According to HSE06, BaAg2SiS4 (space group I222, no. 23) has a calculated band gap E_g of 1.94 eV. Experiment gives BaAg2SiS4 (I-42m) a band gap of 2.2 eV (powder, diffuse reflectance). At the r2SCAN with spin–orbit coupling level, electrons in MgBeTe2 (space group P-4m2) shows a thermopower S with 1e+18 carriers/cm³ at 300 K of -524 μV K⁻¹, a thermopower S with 1e+19 carriers/cm³ at 300 K of -330 μV K⁻¹, a thermopower S with 1e+20 carriers/cm³ at 300 K of -153 μV K⁻¹ and a thermopower S with 1e+21 carriers/cm³ at 300 K of -41 μV K⁻¹. According to r2SCAN+rVV10, Sr3InAs3 (space group Cmce, no. 64) has a volume of 30.2 Å³/atom. According to r2SCAN, La3Ni2Au4 (space group C2/m, no. 12) has an ε″ (interband, 3 eV) of 8.6 and an ε″ (interband, 5 eV) of 6.6. According to HSE06 with spin–orbit coupling, Bi2MgTe4 (space group R-3m, no. 166) has an undoped electrical conductivity over relaxation time at 300 K of 0.0016 ×10¹⁸ per Ω m s, an undoped electrical conductivity over relaxation time at 600 K of 0.11 ×10¹⁸ per Ω m s and an undoped electrical conductivity over relaxation time at 900 K of 0.56 ×10¹⁸ per Ω m s. According to EAM (force field), Ta7W (space group Cmmm, no. 65) has a wavenumber of the lowest-lying optical phonon at the Brillouin zone centre (negative if imaginary) of 86.94 cm⁻¹. According to r2SCAN, LaScPd2Zn2 (space group P-3m1, no. 164) has a magnitude of the Sc quadrupole coupling constant of 11.8 MHz, a highest zero-field quadrupole resonance frequency of the Sc nuclei of 2.53 MHz, a main component V_zz of the EFG tensor at Pd of 8.52 ×10²¹ V/m², a η_Q(Pd) of 0.00, a magnitude of the Pd quadrupole coupling constant of 136 MHz and a highest zero-field quadrupole resonance frequency of the Pd nuclei of 40.8 MHz. At the r2SCAN+U shifted to the HSE06 gap level, CaBiCrO5 (space group P21/c) shows a long-wavelength limit of the optical refractive index n_∞ of 2.07, an optical dielectric constant of 4.30, a refractive index at a wavelength of 589 nm of 2.34, a Δn(λ → ∞) of 0.194, a Δn(589 nm) of 0.521 and a direct absorption edge (α = 1 μm⁻¹) of 2.29 eV.